With LDA+U, we obtain for a nanosheet of CoBr₂ (space group P3̄m1, no. 164) (2 layers) a net magnetic moment μ of 1.00 μB per atom.
With r²SCAN, we obtain for Ti₂VPt₉ (space group P4/mmm, no. 123) a V/N of 15.0 Å^3/atom.
With r²SCAN, we obtain for Na₂CdTiF₈ (space group Cmmm, no. 65) an electron effective mass along the c axis of 13 mₑ.
Experimentally, PtS (P42/mmc) has a band gap of 1.4 eV (powder, diffuse reflectance). Calculations on PtS (space group P4₂/mmc, no. 131) (on the r2SCAN structure) with PBE0 yield a computed Eg (direct) of 2.48 eV.
Calculations on MnGaCr₂Te₆ (space group R3, no. 146) with r2SCAN+rVV10 yield a g(EF) of 0.22 per eV per atom.
Calculations on a vacant Mg site in MgCuP (space group Pnma, no. 62) with HSE yield a (0/-) CTL above the VBM of 0.01 eV, a (0/-) CTL below the CBM of 0.48 eV, a (-/2-) CTL above the VBM of 0.05 eV and a (-/2-) CTL below the CBM of 0.45 eV.
With r2SCAN+rVV10, we obtain for BaUCuAs₃ (space group Cmcm, no. 63) a distance to the convex hull of 40 meV atom⁻¹, a cohesive energy of 4.46 eV atom⁻¹, a crystallographic density Dx of 7.38 g/cm³ and a formation energy per atom including spin-orbit coupling of -0.896 eV atom⁻¹.
With GGA-PBEsol, we obtain for VCu₃ (space group Fm3̄m, no. 225) a lowest optical phonon frequency at Γ (imaginary shown as negative) of 183.3 1/cm.
With r²SCAN, we obtain for Hf₃TiSb₂(001) (space group Immm, no. 71) (top layer Hf, then Sb) a local moment on the titanium atoms nearest the surface of 0.76 μ_B.
When Al0.75Ga0.25N (alloy, wurtzite, P63mc) is measured, the band gap is 5.25 eV (film, 300 K, deep-UV photoluminescence). With HSE12, we obtain for GaAl₃N₄ (space group C2/m, no. 12) (-1% biaxial strain in the (001) plane) a computed Eg of 5.08 eV.
Calculations on ScAlSi (space group P6̄2m, no. 189) with AM05 (remark: doubtful: it includes the strain energy of another functional's geometry) yield an E_form of -0.60 eV atom⁻¹.
Calculations on DyCrTeO6 (space group P-31c) with r2SCAN+U and HSE06 yield an optical permittivity ε_opt of 3.81, an ionic dielectric constant ε_ion of 8.19, a refractive index (RI) of 1.95, a birefringence of 0.152, a below-gap reflectance of 0.104 and an electronic dipole polarizability of 12.7 Å³ per formula unit.